Simulation summary

We ran LDA on Ti4Al7Ge (No. 2) (close pair) (remark: doubtful: it includes the strain energy of another functional's geometry) and found that its interaction energy of the pair (negative for attraction) is 0.212 eV.

We ran derived from displacements and Berry phases for the dielectric response (r²SCAN) on orthorhombic perovskite GdGaO3 and found that its lowest polar vibration is 160 cm⁻¹.

When Zr4Ir7Si6 (Im-3m) is calculated with r2SCAN, the states at the Fermi level is 0.21 per eV per atom.

When NbNi2S3 (No. 11) is calculated with r²SCAN+rVV10, the permittivity at 633 nm (ε1) is 8.3 and the permittivity at 633 nm (ε2) is 12.

When CsBiBeCl6 (P3) is calculated with r²SCAN+rVV10, the energy above hull is 86 meV/atom, the cohesive energy is 3.28 eV/atom, the density is 3.51 g/cm³ and the formation energy with spin-orbit coupling is -1.568 eV/atom.

When Zn4MnTe4Se (No. 82) is calculated with r²SCAN+rVV10, the isochoric specific heat at 298 K is 0.264 J/(g K).

When Pd2InSb (No. 14) is calculated with PBEsol, the volume is 19 Å³ per atom.

We ran r2SCAN on LuNi4B (No. 191) and found that its formation energy is -0.5 eV per atom.

When V2WOs (No. 225) is calculated with r2SCAN, the volume is 14 Å³ per atom.

We ran PBEsol+U+SOC on KGdSSe (No. 160) and found that its hole mass (harmonic mean over directions) is 0.432 m_e, its largest spin moment on one atom is 6.832 μB and its largest orbital moment on one atom, in size is 0.007 μB.

We ran r2SCAN on ordered Hf0.5Zr1.5Cu (No. 99) and found that its volume is 19 Å³ per atom.

When the point defect Mg_i in MgGaF5 (No. 20) is calculated with r²SCAN with HSE06 band edges (remark: further charges may be stable), the zero phonon line (hole capture at charge +1) is 5.62 eV, the relaxation energy (hole capture at charge +1) is 2.51 eV, the mean phonon energy (hole capture at charge +1) is 54 meV, the lower bound on the Huang Rhys factor (hole capture at charge +1) is 46.8, the classical barrier to nonradiative capture (hole capture at charge +1) is 0.96 eV and the emission peak if radiative (hole capture at charge +1) is 3.10 eV.

We ran r2SCAN on La5O4F7 (No. 5) and found that its hole mass (along b) is 1.5 m_e, its hole mass (along c) is 13 m_e and its hole mass (along a) is 36 m_e.

When Li13In3 (No. 227) is calculated with r2SCAN, the reflectance (450 nm) is 53 %, the reflectance (550 nm) is 65 %, the reflectance (633 nm) is 83 % and the reflectance (650 nm) is 84 %.

In experiments on undoped Bi2Se3 (tetradymite, R-3m), the band gap is 0.27 eV (298 K). When Sb substituting for Bi in Bi2Se3 (R-3c) (1 in 12) is calculated with LDA, the calculated widest gap near the Fermi level is 0.560 eV and the calculated gap between filled and empty levels is 0.560 eV.

When BaNbF6 (R-3m) is calculated with r²SCAN shifted to the HSE06 gap, the calculated onset above band gap is 0.07 eV, the onset of direct absorption at 10 per μm is 7.87 eV, the direct absorption at 589 nm is 0.00 per μm and the efficiency of an ideal solar cell 0.5 μm thick by direct absorption is 3.7 %.

When antiperovskite Sc3InN (Pm-3m) (-3.6% uniaxial strain along [110], other dimensions held) is calculated with PET-OMat-S (machine-learned potential), the lowest optical phonon at the zone centre (negative if imaginary) is 147.4 cm⁻¹.

When Tl5ICl8 (No. 82) is calculated with r²SCAN+rVV10, the energy above hull is 77 meV/atom, the cohesive energy is 2.66 eV/atom, the density is 5.70 g/cm³ and the formation energy with spin-orbit coupling is -0.908 eV/atom.

We ran PBEsol+DMFT on Cs substituting for Rb in Rb2CoS2 (Ibam) (1 in 12) (remark: not the ground state) and found that its largest lasting moment of a d shell in the paramagnet is 2.829 μB and its largest instantaneous moment of a d shell is 2.865 μB.

When MnPS3 (No. 148) is calculated with r²SCAN+rVV10, the field gradient Vzz (Mn) is -1.25 ×10²¹ V/m², the field gradient's asymmetry (Mn) is 0.00, the quadrupole coupling size (Mn) is 9.98 MHz, the highest NQR line (Mn) is 2.99 MHz, the field gradient Vzz (P) is -1.07 ×10²¹ V/m² and the field gradient's asymmetry (P) is 0.00.

When ordered CaPd2Sn0.5Ge1.5 (No. 115) is calculated with r2SCAN, the unscreened plasma energy of free electrons is 5.03 eV, the least unscreened plasma energy over polarisations is 2.75 eV, the lowest plasmon is 12.96 eV, the plasmonic quality −ε1/ε2 at 633 nm is 1.1, the sunlight absorbed by an opaque piece is 31 % and the daylight through a 10 nm film is 42 %.

When holes in CaCu2P2 (No. 139) is calculated with r²SCAN + SOC (remark: The undoped crystal's own electrons and holes change the coefficient by 10 μV/K or more up to 10²¹ per cm³ at 300 K, up to 10²¹ at 600 K and up to 10²¹ at 900 K, and the second set's often at heavier doping and lower temperature too. Those values, of which some even have their sign reversed, hang on the overlap, and on giving electrons and holes the same relaxation time. r2SCAN can close a real gap), the Seebeck coefficient at 600 K (doping 1e+18 per cm³) is -19 μV/K, the Seebeck coefficient at 600 K (doping 1e+19 per cm³) is -19 μV/K, the Seebeck coefficient at 600 K (doping 1e+20 per cm³) is -18 μV/K and the Seebeck coefficient at 600 K (doping 1e+21 per cm³) is -3 μV/K.

As measured, Mg(OH)2 (P-3m1) has a shear modulus of 33.4 GPa (Brillouin elastic constants), a C11 of 156.7 GPa (brucite, trigonal, single crystal, 300 K, Brillouin scattering), a C12 of 44.4 GPa (brucite (CdI2-type, trigonal), single crystal, 300 K, Brillouin spectroscopy) and a C13 of 12 GPa (brucite, trigonal, single crystal, 300 K, Brillouin scattering). We ran rVV10 on brucite Mg(OH)2 (P-3m1) and found that its isotropic shear modulus is 39.4 GPa, its isotropic Young's modulus is 95.3 GPa, its isotropic Poisson's ratio is 0.210, its elastic constant C11 is 160 GPa, its elastic constant C12 is 46.8 GPa and its elastic constant C13 is 15.3 GPa.

When ordered Ta0.5Nb0.5VO3 (No. 146) (spins ferromagnetic) is calculated with PBEsol, the volume is 11 Å³ per atom.

We ran r²SCAN+rVV10 on a-Te0.36Se0.34Ge0.3 (remark: a learned potential made the glass) and found that its density is 4.84 g/cm³.

We ran r²SCAN shifted to the HSE06 gap on LiCuMg2O4 (No. 15) and found that its refractive index at long wavelengths is 2.19, its electronic permittivity is 4.81, its refractive index at 589 nm is 2.45, its birefringence at long wavelengths is 0.562, its birefringence at 589 nm is 0.711 and its onset of direct absorption at 1 per μm is 2.43 eV.

When Ga2NP (No. 25) is calculated with r2SCAN, the volume is 15 Å³ per atom.

When InIr3Te5 (P2/m) is calculated with r2SCAN, the states at Fermi level with spin-orbit coupling is 0.22 per eV per atom.

When ScPu2Br6 (No. 12) is calculated with r²SCAN+rVV10, the sizes of spin moments (with spin-orbit coupling, Sc) is 0.49 μB, the sizes of spin moments (with spin-orbit coupling, Pu) is 5.14 μB and the net spin moment (with spin-orbit coupling) is 12.74 μB per formula unit.

When Tl6In3Br14 (P3) is calculated with r²SCAN+rVV10, the energy above hull is 45 meV/atom, the cohesive energy is 2.80 eV/atom, the density is 5.72 g/cm³ and the formation energy with spin-orbit coupling is -0.896 eV/atom.

When YScAu4Ga2 (No. 166) is calculated with r2SCAN, the states at the Fermi level per eV per atom of its element (Y 4d) is 0.74, the states at the Fermi level per eV per atom of its element (Sc 3d) is 0.70, the states at the Fermi level per eV per atom of its element (Au 5d) is 0.098, the states at the Fermi level per eV per atom of its element (Ga 4s) is 0.050 and the states at the Fermi level per eV per atom of its element (Ga 4p) is 0.47.

When LaPbSbO6 (P312) (at 5 GPa) is calculated with PBEsol, the lowest optical phonon at the zone centre (negative if imaginary) is 76.43 cm⁻¹, the mean electronic relative permittivity is 4.445, the long-wavelength refractive index (mean over directions) is 2.108 and the birefringence (extraordinary less ordinary index) is -0.149.